hexagonal LiO [P63/mmc]
functional: r2SCAN meta-GGA
cell volume per atom: 8.0 A^3/atom
measured: volume = 8.47 Å³/atom (diffraction)

Sr2Sc2O5 [P4/mmm]
functional: r2SCAN shifted to the HSE06 gap
ordinary refractive index at 589 nm: 1.96
real part of the refractive index for E ∥ c at 589 nm: 1.95

AlCl₂I [C2/m, no. 12]
functional: HSE06+D3
remark: doubtful: it relaxed to a cell whose proportions differ from the given one's by over 8%
calculated minimum direct band gap: 5.051 eV

AuC₂N₃ [Cmcm, no. 63]
functional: PET-OMAD-S+D3(BJ) (machine-learned potential)
formation energy from the elements: 0.41 eV per atom

RbHf4S8 [R-3m]
functional: r2SCAN+rVV10
cell volume per atom: 28.1 A^3/atom

BeZn₃S₄ [I-42m, no. 121], beryllium on the zinc site, 4d position, fractional coordinates 0, 0.5, 0.25, optimal growth conditions for forming this defect
functional: r2SCAN with HSE06 band edges
defect formation energy at mid-gap: 0.12 eV

Au₂Cu₃La₂ [C2/m, no. 12]
functional: r2SCAN meta-GGA
bulk modulus: 79 GPa

ZnMgSi₂As₄ [I-4, no. 82], substitutional ruthenium impurity at the silicon site
functional: the study of a defect (r2SCAN, against HSE06's band edges)
ΔEf of the defect at midgap under optimal growth conditions for its formation: 2.29 eV
formation energy of the defect on its preferred site (Fermi level at midgap, most favourable chemical potentials): 2.29 eV

Rb2NiBrCl2I [Amm2]
functional: HSE06 hybrid DFT
calculated minimum direct band gap: 2.662 eV

RhGeTe [P2₁/c, no. 14]
functional: r2SCAN meta-GGA
VB1–VB2 splitting: 0.15 eV

BiPd₉Nb₂ [P4/mmm, no. 123]
functional: r2SCAN meta-GGA
mean interband ε″ (800–2500 nm): 48

L12 Ni₃Pt
functional: DFT-LDA
mean density of states in a window of roughly ±0.2 eV centred on EF: 1.709 states/eV per atom
⟨vF⟩: 2.486 10⁵ m/s
spin polarization P close to the Fermi level: -57.94 %
largest on-site spin moment: 0.627 μ_B

Al₂TeS₂ [I4₁md, no. 109]
functional: r2SCAN+rVV10
calculated lowest direct energy gap with spin–orbit effects: 3.06 eV

orthorhombic NiSi (001)/rhombohedral CdCl₂ (0001)
functional: r2SCAN+rVV10
remark: this method failed a lab check: work of separation
W_sep: 0.350 J m⁻²

Sn₂PdSc₆ [P-62m, no. 189]
functional: r2SCAN meta-GGA
ρλ along the worst axis: 82.9 ×10⁻¹⁶ Ω m²
degree of transport spin polarisation: 21 %

ordered Zr₂In₀.₅Al₀.₅ [C2/m, no. 12]
functional: r2SCAN meta-GGA
Al quadrupolar coupling constant CQ (absolute value): 7.72 MHz
highest zero-field quadrupole resonance frequency of the Al nuclei: 2.10 MHz

NbY₂La₃N₆ [C2/m, no. 12]
functional: r2SCAN meta-GGA
ρλ along the worst axis: 20.3 ×10⁻¹⁶ Ω m²

Mn2CoPo3 [P63/mcm]
functional: r2SCAN with spin-orbit coupling in second variation
orbital magnetic moment of the most magnetic atom (r2SCAN): 0.057 μ_B

Pt₅Ta₃ [P4/mmm, no. 123]
functional: r2SCAN meta-GGA
formation energy from the elements: -0.72 eV per atom

Pt₃Fe₂Si [C2/m, no. 12], double counting: fixed, bands: r2scan, kelvin: 600
functional: r2SCAN+DMFT at 600 K with a fixed double counting
percentage of magnetic-ion-derived states at the poorer edge of the DMFT gap Eg, reported as 0 if Eg is zero or set by a wide band: 0.00 %
DMFT average long-lived local moment per Fe atom: 2.53 μ_B

TlCoFe2Cl8 [P-1]
functional: r2SCAN meta-GGA
magnetic ordering (Curie) temperature: 109 K
magnetic transition temperature (MFA): 188 K
θCW: -129 K
magnon energy bandwidth: 46 meV

C₈H₁₆I₄O₄U [P2₁/c, no. 14]
functional: r2SCAN+rVV10
calculated bandgap energy: 1.08 eV

CdAlAsSe [R3m], N on Se's site
functional: HSE06 hybrid DFT
(0/-1) acceptor level above the valence band: 0.07 eV
(0/-1) acceptor level below the conduction band: 1.93 eV

Tl4PbCdO8 [R3m]
functional: r2SCAN meta-GGA
wavelength at the reflectance minimum: 650 nm
reflectance at the local minimum of the reflection spectrum: 6 %